First-principles data

compound & symmetry & case & functional & calculated band-gap energy [eV] & observed \\
\hline
Mo2BaO4 & Imma & - & HSE06 hybrid DFT & 2.65 & - \\
greenockite (CdS) & - & +1.5% shear strain between [0001] and [11-20] & MS-B86bl & 1.50 & unstrained CdS (P63mc): band gap 2.58 eV (at 1.3 K) \\
Mn3GeO4 & Pmn2_1 & - & r2SCAN+U & 1.92 & - \\
AgCuTl2S2 & P-4m2 & - & SCAN+rVV10 & 0.55 & - \\